We ran r2SCAN+rVV10 on BaCs<sub>2</sub>Cl<sub>4</sub> (space group Pbam) and found that its hole mass along the b-axis is 8.9 m_e, its m<sub>h</sub>* (∥ c) is 11 m_e and its hole mass along the a-axis is 11 m_e.

We ran r2SCAN on Ga<sub>3</sub>AgPt<sub>4</sub>Sr<sub>2</sub> (space group P-4m2) and found that its Im ε<sub>inter</sub> at ħω = 0.5 eV is 93, its Im ε<sub>inter</sub> at ħω = 0.75 eV is 53, its Im ε<sub>inter</sub> at ħω = 1 eV is 40, its Im ε<sub>inter</sub> at ħω = 1.25 eV is 33, its Im ε<sub>inter</sub> at ħω = 1.5 eV is 23 and its Im ε<sub>inter</sub> at ħω = 2 eV is 13.

When an orthorhombic CaZrO<sub>3</sub> (010)/orthorhombic Bi<sub>2</sub>MoO<sub>6</sub> (110) stack is calculated with r2SCAN+rVV10 with HSE06 band edges, the valence band offset of CaZrO<sub>3</sub> with respect to Bi<sub>2</sub>MoO<sub>6</sub> is -0.126 eV and the conduction band offset of CaZrO<sub>3</sub> with respect to Bi<sub>2</sub>MoO<sub>6</sub> is 2.46 eV.

We ran r2SCAN on SnCaO<sub>3</sub> (space group R-3c) and found that its average QTAIM atomic volume of Ca is 12.1 Å^3, its average QTAIM atomic volume of Sn is 9.5 Å^3 and its average QTAIM atomic volume of O is 13.7 Å^3.

We ran HSE06 on a Tm-for-Ba substitution (TmBa) in Zn<sub>2</sub>BaO<sub>3</sub> (space group Immm) (remark: 4f levels left out) and found that its E(+1/0) - E<sub>VBM</sub> is 3.15 eV and its E<sub>CBM</sub> - E(+1/0) is 0.00 eV.

When SrCo<sub>2</sub>As<sub>2</sub>O<sub>8</sub> (space group P-1) is calculated with HSE06, the largest absolute integrated magnetization in any Co atomic sphere is 2.60 μB.

We ran r2SCAN on Sn<sub>3</sub>Au<sub>8</sub> (space group C2/m) and found that its DOS at the Fermi level (SOC included) is 0.29 per eV per atom.

When the MoTe<sub>2</sub>/PdSe<sub>2</sub> vdW heterojunction is calculated with r2SCAN+rVV10, the binding energy per unit area is 16.4 meV/Å^2, the separation between the two sheets is 3.49 Å and the interfacial dipole step ΔV is -0.112 eV.

We ran r2SCAN on Ga<sub>3</sub>Cu<sub>3</sub>Mg (space group R-3) and found that its average imaginary part of the interband relative permittivity (800–2500 nm) is 17.

When Rb2CaThO4 (space group P2/m) (+3.6% biaxial strain in the (010) plane, other dimensions held) is calculated with MS1, the energy relative to the unstrained structure is 20.67 meV per atom and the average in-plane stress (tensile positive) is 4.662 GPa.

When WAl<sub>2</sub>Ba<sub>3</sub>O<sub>9</sub> (space group P-3m1) is calculated with PBEsol, the E<sub>form</sub> is -2.90 eV/atom.

When Mg<sub>2</sub>Ba<sub>2</sub>RbF<sub>9</sub> (space group R3m) is calculated with r2SCAN, the effective mass of holes in the a–b plane is 8.3 m_e and the m<sub>h</sub>* (∥ c) is 9.6 m_e.

We ran r2SCAN + spin-orbit coupling on positive charge carriers (holes) in rutile TiO<sub>2</sub> (space group P4<sub>2</sub>/mnm) and found that its Seebeck coefficient (1e+18 cm⁻³ doping, 600 K) is 682 uV/K, its Seebeck coefficient (1e+19 cm⁻³ doping, 600 K) is 484 uV/K, its Seebeck coefficient (1e+20 cm⁻³ doping, 600 K) is 287 uV/K and its Seebeck coefficient (1e+21 cm⁻³ doping, 600 K) is 110 uV/K.

When Sn<sub>2</sub>Cu<sub>2</sub>Cl<sub>7</sub> (space group C2/m) is calculated with r2SCAN+rVV10 shifted to the HSE06 gap, the index of refraction at 19° to the a-axis for a wavelength of 589 nm is 0.13, the n(589 nm) at 28° from c is 1.86 and the refractive index at 589 nm for light polarized along b is 1.94.

When AlZnIr<sub>2</sub>Ni<sub>2</sub>Ti<sub>2</sub> (space group P-4m2) is calculated with r2SCAN, the bare Drude plasma energy is 3.88 eV, the minimum Drude plasma frequency over polarization directions is 1.74 eV, the first (lowest) plasmon energy is 16.61 eV, the total solar absorptance of an opaque surface is 44 %, the T<sub>lum</sub> (film thickness 10 nm) is 19 % and the hyperbolic spectral bandwidth Δ(ħω) is 0.03 eV.

When HgCs<sub>2</sub>Se<sub>2</sub> (space group C2/m) ((001) biaxial strain, ε = -1.2%) is calculated with r2SCAN (remark: doubtful), the V/N is 43.6 Å3/atom. Experimentally, unstrained HgCs2Se2 (Pbam) has a volume of 39.83 Å³/atom (100 K, diffraction).

When MgCaGe<sub>2</sub> (space group Pnma) is calculated with r2SCAN, the average imaginary part of the interband relative permittivity (800–2500 nm) is 19.

We ran r2SCAN on TbAl<sub>3</sub>B<sub>4</sub>O<sub>12</sub> (space group R32) and found that its highest thickness-shear piezoelectric coupling K² is 11.5 %, its max. e31,f (clamped film) is 1.58 C m⁻² and its max. energy harvesting FoM is 28.4 GPa.

We ran r2SCAN+rVV10 on La<sub>2</sub>CaSe<sub>3</sub> (space group Immm) and found that its principal EFG component V<sub>zz</sub> at the Ca site is 0.66 ×10²¹ V/m², its Ca quadrupolar asymmetry parameter η<sub>Q</sub> is 0.33, its Ca quadrupolar coupling magnitude is 0.653 MHz, its maximum calcium nuclear quadrupole resonance (NQR) frequency is 0.138 MHz, its principal EFG component V<sub>zz</sub> at the La site is 1.17 ×10²¹ V/m² and its La quadrupolar asymmetry parameter η<sub>Q</sub> is 0.61.

When Cr<sub>2</sub>V<sub>2</sub>C<sub>3</sub> (space group C2/m) is calculated with r2SCAN, the principal EFG component V<sub>zz</sub> at the V site is 2.92 ×10²¹ V/m², the V quadrupolar asymmetry parameter η<sub>Q</sub> is 0.57, the V quadrupolar coupling magnitude is 3.67 MHz, the maximum vanadium nuclear quadrupole resonance (NQR) frequency is 0.759 MHz, the principal EFG component V<sub>zz</sub> at the Cr site is -2.97 ×10²¹ V/m² and the Cr quadrupolar asymmetry parameter η<sub>Q</sub> is 0.06.

When Ir<sub>4</sub>Sb<sub>3</sub>AsTe<sub>4</sub> (space group P1) is calculated with MACE-MPA-0 (machine-learned potential), the V/N is 22.1 Å3/atom.

We ran r2SCAN on ZnAgYLa (space group F-43m) and found that its average QTAIM atomic volume of La is 24.3 Å^3, its average QTAIM atomic volume of Y is 18.6 Å^3, its average QTAIM atomic volume of Ag is 30.6 Å^3 and its average QTAIM atomic volume of Zn is 28.1 Å^3.

When ZrBa<sub>2</sub>GeO<sub>6</sub> (space group Fm-3m) is calculated with PET-OMAD-S (machine-learned potential), the V/N is 13.1 Å3/atom.

We ran r2SCAN+rVV10 on non-crystalline 69.1HfO<sub>2</sub>-27.8SiO<sub>2</sub>-3.1Al<sub>2</sub>O<sub>3</sub> (mol%) (remark: a learned potential made the glass) and found that its density (d) is 7.179 g/cc, its modulus of elasticity is 123.814 GPa, its mean cation coordination number is 5.605, its mean nearest-neighbour bond distance is 2.000 Å and its ΔE<sub>f</sub> is -3.463 eV/atom.

When Rh<sub>3</sub>NbLa<sub>2</sub>As<sub>4</sub> (space group P-4m2) is calculated with r2SCAN, the magnetic moment is 0.09 μB/atom.

We ran r2SCAN on Rh5Ga2As (space group Pbam) and found that its K<sub>0</sub> is 204 GPa.

When IrNb<sub>14</sub>Ta (space group Cmmm) is calculated with r2SCAN, the Ta 5d PDOS per atom integrated over occupied states is 4.0, the occupied Ta 5d band center relative to the Fermi level is -1.74 eV, the Nb 4d PDOS per atom integrated over occupied states is 4.2, the occupied Nb 4d band center relative to the Fermi level is -1.74 eV, the Ir 5d PDOS per atom integrated over occupied states is 7.8 and the occupied Ir 5d band center relative to the Fermi level is -3.44 eV.

We ran r2SCAN+rVV10 on ReCsH<sub>2</sub>Cl<sub>8</sub> (space group P-1) and found that its magnetic moment is 0.00 μB/atom.

When non-crystalline Ge<sub>24</sub>Ga<sub>12</sub>Se<sub>64</sub> is calculated with r2SCAN+rVV10 (remark: a learned potential made the glass), the optical dielectric constant is 6.35 and the ε<sub>s</sub> is 10.7.

When Zn<sub>3</sub>V (space group P4/mmm) is calculated with r2SCAN, the E<sub>form</sub> is -0.11 eV/atom.

When free carriers (electrons) in WCaO<sub>4</sub> (space group I4<sub>1</sub>/a) is calculated with r2SCAN + spin-orbit coupling, the Seebeck coefficient (1e+18 cm⁻³ doping, 300 K) is -672 uV/K, the Seebeck coefficient (1e+19 cm⁻³ doping, 300 K) is -475 uV/K, the Seebeck coefficient (1e+20 cm⁻³ doping, 300 K) is -281 uV/K and the Seebeck coefficient (1e+21 cm⁻³ doping, 300 K) is -121 uV/K.

We ran r2SCAN on ZrTiC (space group Pmmn) and found that its mean Bader charge on zirconium atoms is 0.78 e, its mean Bader charge on titanium atoms is 1.44 e and its mean Bader charge on carbon atoms is -2.22 e.